r2SCAN gives TiWC [No. 119] a ΔE$_f$ of -0.43 eV per atom.

r2SCAN+U predicts that LiMn$_4$O$_8$ [No. 8] has a cell volume per atom of 10.5 Å^3/atom. Measurements on LiMn4O8 (P213) find a volume of 10.42 Å³/atom (293 K, diffraction).

SevenNet-0+D3(BJ) (machine-learned potential) gives a free-standing 2D crystal of Janus SnSSe (number of layers: 4) a cleavage energy E$_{cl}$ of 0.34 J m-2.

r2SCAN predicts that the Sc$_2$InN$_3$ (10-10) surface [No. 164] (8.4 Å slab) has a surface IP of 3.74 eV.

PBE predicts that fcc barium metal (remark: doubtful) has an average linear thermal expansion coefficient at 300 K of 18.73 ppm/K and a thermodynamic Grüneisen parameter γ$_{th}$ at 300 K of 0.678. Experiment gives Ba (Im-3m) a linear thermal expansion coefficient of 20.6 10⁻⁶/K (298 K, CRC Handbook value). Experiment gives Ba (bcc, Im-3m) a Grüneisen parameter of 0.9.

PET-OMat-S (machine-learned potential) predicts that TiMoSi [No. 156] has a minimum optical phonon frequency ω$_{min}$ at the Γ point (imaginary modes negative) of 155.1 cm⁻¹.

r2SCAN+rVV10 gives BaSiO3 [Pnma] a D$_{calc}$ of 4.89 g cm⁻³, an energy above the convex hull of competing phases of 75 meV per atom and an atomization energy per atom of 6.32 eV per atom. As measured, BaSiO3 (monoclinic) has a density of 4.4 g/cm³.

PBEsol predicts that B3 beryllium telluride ([111] axis strained uniaxially by +1%) has a cell volume per atom of 22.2 Å^3/atom.

r2SCAN with independent particles and HSE06's gap, where absorption reaches 1 per μm predicts that Li$_3$La$_7$(BO$_3$)$_8$ [No. 1] (gap: HSE06, wavelength: 266, thickness: 500) (remark: by direct transitions alone, 0.15 eV above the indirect gap) has a photon energy at which the absorption coefficient reaches 1 μm⁻¹ of 6.61 eV.

r2SCAN predicts that Li3RhO3 [P1] has a magnetic moment of 0.00 μ_B/atom.

HSE06@PBE gives ordered Zr$_{0.5}$Hf$_{0.5}$O$_2$ [No. 123] (external pressure of 5 GPa) a calculated bandgap energy of 5.38 eV.

G₀W₀@r2SCAN, before the exciton gives Be(BF$_4$)$_2$ (beryllium tetrafluoroborate) [No. 122] a calculated QP gap E$_g$ (G₀W₀, no e–h interaction) of 14.52 eV.

HSE06@PBE gives ZnAl$_2$Se$_4$ (zinc aluminum selenide) [No. 82] a calculated bandgap energy of 3.22 eV. In the lab, ZnAl2Se4 (I-4) shows a band gap of 3.52 eV (13 K, optical energy gap).

r2SCAN gives Pu$_2$Pt$_3$Si$_5$ [No. 72] a D$_{calc}$ of 11.65 g cm⁻³, an energy above the convex hull of competing phases of -49 meV per atom, an atomization energy per atom of 5.62 eV per atom and a DOS at the Fermi level of 0.49 per eV per atom.

r2SCAN+rVV10 gives WOsSi [No. 216] a magnetic moment of 0.00 μ_B/atom.

r2SCAN predicts that EuGa$_2$ [No. 194] has a ΔE$_f$ of -0.63 eV per atom.

r2SCAN predicts that CoNi$_2$CuAl$_2$ [No. 164] has a D$_{calc}$ of 7.10 g cm⁻³, an energy above the convex hull of competing phases of 39 meV per atom, an atomization energy per atom of 4.60 eV per atom and a DOS at the Fermi level of 0.33 per eV per atom.

PBEsol gives ZnTe (zinc telluride) [No. 216] ((001) plane strained biaxially by +1.6%) a minimum optical phonon frequency ω$_{min}$ at the Γ point (imaginary modes negative) of 180.8 cm⁻¹.

PBEsol gives B2 YAl a temperature coefficient of the phonon-limited resistivity at 300 K of 0.36 % per K.

HSE06 predicts that SiC$_7$ [No. 215] ((001) plane strained biaxially by +0.8%) has a calculated bandgap energy of 3.53 eV.

PET-OMat-S (machine-learned potential) predicts that MgCu$_2$Ge [No. 225] has a minimum optical phonon frequency ω$_{min}$ at the Γ point (imaginary modes negative) of 94.61 cm⁻¹.

a learned potential, quasi-harmonic to first order, on a structure that the potential relaxed and DFT didn't gives NASICON-type rubidium zirconium phosphate an average linear thermal expansion coefficient at 300 K (machine-learning potential) of -4.8 ppm/K, a mean α$_L$ (ML potential, 300–1000 K) of -3.8 ppm/K, a thermodynamic Grüneisen parameter at 300 K computed with a machine-learned interatomic potential of -0.99, a thermal pressure coefficient at 300 K from a machine-learning potential of -1.84 MPa/K, an a-axis CTE at 300 K (MLIP) of -8.2 ppm/K and an α$_b$ (300 K, MLIP) of -8.2 ppm/K. As measured, it has a linear thermal expansion coefficient of -0.36 10⁻⁶/K (rhombohedral, NaZr2(PO4)3 type, 293 to 1273 K, average linear coefficient).

r2SCAN gives ordered AlP$_{0.5}$As$_{0.5}$ [No. 115] an electron band mass of 0.30 m₀.

r2SCAN predicts that CoSiP$_3$ [No. 4] has a D$_{calc}$ of 4.07 g cm⁻³, an energy above the convex hull of competing phases of 135 meV per atom and an atomization energy per atom of 4.20 eV per atom.